Calculated properties

r2SCAN meta-GGA run on trigonal Ba2BrF3 (P-3m1) finished: energy above hull = 33 meV/atom, cohesive energy = 5.12 eV/atom, density = 5.18 g/cm³
r²SCAN+U run on orthorhombic YCrGeO5 (Pbam) finished: energy above hull = 0.0 meV/atom, density = 5.52 g/cm³
r²SCAN+rVV10 run on triclinic C8H10ClN3O (P-1) finished: energy above hull = 214 meV/atom, cohesive energy = 4.71 eV/atom, density = 1.47 g/cm³
r2SCAN meta-GGA run on monoclinic AcAg3F8 (Cm) finished: energy above hull = 88 meV/atom, cohesive energy = 3.89 eV/atom, density = 5.77 g/cm³, formation energy with spin-orbit coupling = -2.297 eV/atom
r²SCAN+U+rVV10 run on monoclinic RbMnAuCl6 (C2) finished: energy above hull = 93 meV/atom, density = 3.44 g/cm³, formation energy with spin-orbit coupling = -1.198 eV/atom
r2SCAN meta-GGA run on Ag3BiS3 (P21/c) finished: energy above hull = 5 meV/atom, cohesive energy = 3.05 eV/atom, density = 6.67 g/cm³, formation energy with spin-orbit coupling = -0.194 eV/atom
r²SCAN+rVV10 run on orthorhombic EuLuCuTe3 (Cmcm) finished: energy above hull = 0.0 meV/atom, cohesive energy = 4.44 eV/atom, density = 7.67 g/cm³, formation energy with spin-orbit coupling = -1.322 eV/atom
r2SCAN meta-GGA run on CaAc2TcO6 (P21/c) finished: energy above hull = 0.0 meV/atom, cohesive energy = 6.32 eV/atom, density = 7.87 g/cm³, formation energy with spin-orbit coupling = -3.070 eV/atom
r²SCAN+rVV10 run on orthorhombic C5H9ErN2O8 (C2221) (remark: 4f levels left out) finished: energy above hull = 123 meV/atom, density = 2.61 g/cm³
r²SCAN+U run on Bi25FeO39 (P1) finished: energy above hull = 5 meV/atom, density = 9.12 g/cm³, formation energy with spin-orbit coupling = -1.218 eV/atom [lab value: Bi25FeO39 (I23): formation enthalpy -7701 kJ/mol (298.15 K, solution calorimetry)]
r2SCAN meta-GGA run on spinel Lu2MnS4 finished: energy above hull = 0.0 meV/atom, cohesive energy = 5.37 eV/atom, density = 5.47 g/cm³ [lab value: density 5.44 g/cm³ (spinel)]
r²SCAN+rVV10 run on tetragonal Tl2MgGeSe4 (I-42m) finished: energy above hull = 0.0 meV/atom, cohesive energy = 3.38 eV/atom, density = 6.43 g/cm³, formation energy with spin-orbit coupling = -0.664 eV/atom
r2SCAN meta-GGA run on trigonal K2Zr(AsO4)2 (P-3) finished: energy above hull = 0.0 meV/atom, cohesive energy = 4.94 eV/atom, density = 3.30 g/cm³
r²SCAN+U run on orthorhombic Li3FeF6 finished: energy above hull = 0.0 meV/atom, density = 3.15 g/cm³
r²SCAN+rVV10 run on tetragonal Ag3InAl2Se6 (I-4) finished: energy above hull = 1 meV/atom, cohesive energy = 3.63 eV/atom, density = 5.28 g/cm³
r2SCAN meta-GGA run on monoclinic Ca2YNbO6 (C2/m) finished: energy above hull = 41 meV/atom, cohesive energy = 6.54 eV/atom, density = 4.47 g/cm³